r2SCAN meta-GGA predicts that BaMg2AuSi in I4mm has a K<sub>0</sub> of 54 GPa.
r2SCAN meta-GGA gives YMg<sub>2</sub>CBi in P4/mmm, No. 123 a K<sub>0</sub> of 78 GPa.
r2SCAN meta-GGA predicts that VMnCo4Ge2 in R-3m has a K<sub>0</sub> of 209 GPa.
r2SCAN meta-GGA predicts that Mn<sub>2</sub>FeB<sub>2</sub> in I-4m2, No. 119 has a K<sub>0</sub> of 219 GPa.
r2SCAN meta-GGA gives NaUVO<sub>6</sub> in P2<sub>1</sub>/c, No. 14 a K<sub>0</sub> of 36 GPa.
r2SCAN meta-GGA gives Mg<sub>2</sub>NiIr<sub>3</sub>Ge<sub>4</sub> in P-4m2, No. 115 a K<sub>0</sub> of 148 GPa.
LDA, under hydrostatic pressure gives orthorhombic lanthanum gallium oxide a K<sub>0</sub> of 186 GPa. Experimentally, it has a bulk modulus of 165 GPa (second-order Birch-Murnaghan fit to published V-P data).
r2SCAN meta-GGA gives Mg2Zn2Al3 in C2/m a K<sub>0</sub> of 68 GPa.
r2SCAN meta-GGA gives TlDy15O23(O2) in P1 a K<sub>0</sub> of 148 GPa.
r2SCAN meta-GGA predicts that CaZrCu<sub>4</sub>Al<sub>2</sub> in P-6m2, No. 187 has a K<sub>0</sub> of 82 GPa.
r2SCAN meta-GGA predicts that CaAl<sub>2</sub>As<sub>2</sub>O<sub>7</sub> in R32, No. 155 has a K<sub>0</sub> of 75 GPa.
r2SCAN meta-GGA predicts that Mn<sub>5</sub>Si<sub>3</sub>B in P6<sub>3</sub>/mcm, No. 193 has a K<sub>0</sub> of 166 GPa.
DFT (PBEsol) gives RuRhPtAl<sub>3</sub> in Amm2, No. 38 a K<sub>0</sub> of 215 GPa.
r2SCAN meta-GGA gives YMgAgIn in F-43m, No. 216 a K<sub>0</sub> of 65 GPa.
r2SCAN meta-GGA gives ScZr2Pt2 in P4/mbm a K<sub>0</sub> of 149 GPa.
r2SCAN meta-GGA gives Ba<sub>2</sub>MgTe<sub>3</sub> in Pnma, No. 62 a K<sub>0</sub> of 31 GPa.
r2SCAN meta-GGA predicts that α-dicobalt silicide has a K<sub>0</sub> of 237 GPa.
r2SCAN meta-GGA gives tetragonal lithium indate a K<sub>0</sub> of 108 GPa.
r2SCAN meta-GGA gives Sr(AsF6)2 in I-42d a K<sub>0</sub> of 7 GPa.
DFT (PBEsol) gives Cs<sub>2</sub>N<sub>3</sub>I in P4/mbm, No. 127 (same cell size and shape as Cs<sub>2</sub>N<sub>3</sub>Br) a K<sub>0</sub> of 24 GPa.
r2SCAN meta-GGA predicts that La<sub>2</sub>PdCu<sub>3</sub> in Fmmm, No. 69 has a K<sub>0</sub> of 77 GPa.
r2SCAN+U gives Cd2Pt3O8 in C2/m a K<sub>0</sub> of 136 GPa.
r2SCAN meta-GGA predicts that PdSnSe in Pca2<sub>1</sub>, No. 29 has a K<sub>0</sub> of 96 GPa.
r2SCAN meta-GGA predicts that PdGeS in Pca2<sub>1</sub>, No. 29 has a K<sub>0</sub> of 118 GPa.
r2SCAN+U predicts that elpasolite Rb<sub>2</sub>KFeF<sub>6</sub> has a K<sub>0</sub> of 42 GPa.
r2SCAN meta-GGA predicts that NbMn<sub>4</sub>Fe in F-43m, No. 216 has a K<sub>0</sub> of 131 GPa.
r2SCAN meta-GGA predicts that Li<sub>2</sub>Mn<sub>2</sub>GeO<sub>5</sub> in Cmc2<sub>1</sub>, No. 36 has a K<sub>0</sub> of 79 GPa.
MACE-MPA-0 (machine-learned potential) gives SrCu3Ge4O12 in Im-3 a K<sub>0</sub> of 179 GPa.
r2SCAN meta-GGA predicts that Ac2MnO5 in Pnma has a K<sub>0</sub> of 125 GPa.
r2SCAN meta-GGA gives Sc<sub>4</sub>NiRh<sub>2</sub> in R-3m, No. 166 a K<sub>0</sub> of 110 GPa.
r2SCAN meta-GGA predicts that NaMn<sub>5</sub>S<sub>8</sub> in P1, No. 1 has a K<sub>0</sub> of 37 GPa.
r2SCAN+rVV10 predicts that C<sub>20</sub>H<sub>40</sub>CoN<sub>4</sub>O<sub>12</sub> in P-1, No. 2 has a K<sub>0</sub> of 13 GPa.